r2SCAN+U predicts that tetragonal Fe$_2$AlO$_4$ in P4$_1$22 has an effective density of states in the valence band at room temperature of 1.8e+20 per cm³, a spacing between the uppermost valence band and the next one of like spin of 0.00 eV and a separation of the valence-band edges of the two spin channels of 1.36 eV.
PET-OMAD-S (machine-learned potential) predicts that tetragonal TiSi$_4$C$_5$ in I$\bar{4}$m2 has a shear modulus (VRH average) of 97.09 GPa, an E$_{Hill}$ of 250.7 GPa, an elastic stiffness coefficient c$_{11}$ of 423.1 GPa, an elastic stiffness coefficient c$_{12}$ of 40.90 GPa, an elastic stiffness coefficient c$_{13}$ of 134.2 GPa and an elastic stiffness coefficient c$_{33}$ of 336.7 GPa.
DFT (r2SCAN) gives tetragonal Ni$_5$S$_4$ in I$\bar{4}$2m an incompressibility K of 118 GPa.
r2SCAN with HSE06 band edges gives Ta3Nb on amorphous ZrO2 (remark: a learned potential made the glass; doubtful) a φ$_{Bp}$ of 3.98 eV.
DFT (r2SCAN) gives tetragonal GdNi$_2$As$_2$ in I4/mmm an average Gd Bader charge of 1.60 e, an average Ni Bader charge of -0.10 e and an average As Bader charge of -0.70 e.
SCAN gives rock-salt AgBr in Fm$\bar{3}$m an effective isotropic shear modulus μ of 10.8 GPa, an isotropic modulus of elasticity E of 30.0 GPa, a ν$_{iso}$ of 0.394, an elastic stiffness coefficient c$_{11}$ of 67.8 GPa, an elastic stiffness coefficient c$_{12}$ of 36.7 GPa and an elastic stiffness coefficient c$_{13}$ of 36.7 GPa. Experimentally, AgBr (Fm-3m) has a shear modulus of 8.7 GPa (isotropic-solid value), a Young's modulus of 24.7 GPa, a Poisson's ratio of 0.401 (isotropic-solid value), a C11 of 56.3 GPa (rock-salt, single crystal, 300 K) and a C12 of 33.8 GPa (single crystal, 293 K, ultrasonic).
DFT (r2SCAN) predicts that the (110) surface of Mg2GaVN4 in Pmn21 (ending in Ga over N, from the bulk band edges) has an E$_{vac}$ − E$_{VBM}$ of 5.08 eV.
DFT (r2SCAN) gives the (101) tetragonal YSc$_2$AlC surface in P4/mmm (ScAlC termination above YSc) a vacuum work function of 3.81 eV.
r2SCAN with spin–orbit coupling predicts that rhombohedral Zr$_3$Co$_7$Ni$_2$ in R$\bar{3}$m has an orbital moment per Ni atom (M ∥ c) of 0.008 μB and a local orbital moment on Ni for spin quantisation along the a axis of 0.003 μB.
vdW-DF-cx gives orthorhombic GaSe in Pmn2$_1$ an atomic volume of 24.2 Å³ per atom. Experiment gives GaSe (P63/mmc) a volume of 24.13 Å³/atom (diffraction).
DFT (r2SCAN) predicts that monoclinic Mg$_2$HgTe$_3$ in Cc (remark: signs depend on the cell's orientation) has a second-harmonic generation coefficient d33 of -65.3 pm/V, a second-harmonic generation coefficient d12 of -39.4 pm/V, a second-harmonic generation coefficient d11 of 38.1 pm/V, a second-harmonic generation coefficient d32 of 28.3 pm/V, a second-harmonic generation coefficient d31 of 26.9 pm/V and a second-harmonic generation coefficient d13 of 1.20 pm/V.
hybrid DFT (HSE06) gives trigonal BiPdSnO$_6$ in P$\bar{3}$1c a computed VBM–CBM gap of 0.00 eV.
DFT (r2SCAN) predicts that hexagonal Nd$_3$CoGaS$_7$ in P6$_3$ has a shortest Ga–S bond length of 2.24 Å, a shortest Co–S bond length of 2.46 Å and a shortest Nd–S bond length of 2.85 Å.
r2SCAN+U gives monoclinic CuCr$_3$(PO$_4$)$_4$ in Pm an EFG tensor eigenvalue V$_{zz}$ for Cu of 20.2 ×10²¹ V/m², an asymmetry parameter of the electric field gradient at Cu of 0.25, a magnitude of the Cu quadrupole coupling constant of 108 MHz and a max. NQR freq. (Cu) of 54.3 MHz.
PBEsol+DMFT predicts that Y2Cr2B3 in C2/m has a maximum dynamically screened moment of a d shell in the paramagnetic state of 0.357 μB, a highest instantaneous on-site magnetic moment of the d electrons of 1.951 μB and a mass enhancement m*/m of 1.280.
DFT (PBEsol) predicts that monoclinic AgZnGaS$_3$ in Cm (+1% (001) biaxial strain) has an atomic volume of 20.5 Å³ per atom.
r2SCAN+U predicts that triclinic Mn$_5$Nb(PO$_4$)$_6$ in P1 has a C44 of 52.3 GPa, a C55 of 39.7 GPa, a C66 of 51.3 GPa, a C14 of -1.8 GPa, a C15 of 6.5 GPa and a C16 of -4.7 GPa.
DFT (r2SCAN) predicts that hexagonal Ba$_5$In$_5$Si in P$\bar{6}$m2 has an EFG tensor eigenvalue V$_{zz}$ for Si of -0.80 ×10²¹ V/m² and an asymmetry parameter of the electric field gradient at Si of 0.00.
r2SCAN+rVV10 with HSE06 band edges predicts that Al on Mg's site in Mg3HgTe4 in P-43m (in the growth that favours it most) has an E$_f$(q = +1, E$_F$ = E$_{VBM}$) of -0.97 eV, an E$_f$(q = 0, E$_F$ = E$_{VBM}$) of 0.99 eV and an E$_f$(q = -1, E$_F$ = E$_{VBM}$) of 3.15 eV.
DFT (r2SCAN) predicts that rhombohedral RbTmO$_2$ in R$\bar{3}$m (T/K = 300) has a v$_{median}$ of heat carriers along the axis of smallest κ of 1.6 km/s and a κ-weighted median phonon lifetime for transport along the least conductive direction of 12 ps.
DFT (r2SCAN) gives amorphous Si68Ge17Al15 oxide (remark: a learned potential made the glass) an ε$_s$ of 4.295.
r2SCAN with spin–orbit coupling predicts that free holes in rock-salt PbSe in Fm$\bar{3}$m (remark: The undoped crystal's own electrons and holes change the coefficient by 10 μV/K or more up to 10¹⁸ per cm³ at 300 K, up to 10¹⁹ at 600 K and up to 10²⁰ at 900 K, and the second set's often at heavier doping and lower temperature too. Those values hang on the gap, and on giving electrons and holes the same relaxation time. r2SCAN usually makes a gap too narrow. HSE06 gives these bands a gap of 0.14 eV) has a maximum S²σ/τ at room temperature of 37 ×10¹⁰ W/(m K² s), a maximum S²σ/τ at 600 K of 91 ×10¹⁰ W/(m K² s) and a maximum S²σ/τ at 900 K of 150 ×10¹⁰ W/(m K² s).
r2SCAN+rVV10 predicts that orthorhombic ordered Hg$_{0.5}$Cd$_{0.5}$O in Pmma has a formation energy of -0.81 eV per atom.
mBEEF gives orthorhombic Au$_3$VS$_2$Te$_2$ in Cmm2 (remark: doubtful) a conduction-band effective mass of 1.76 m_e.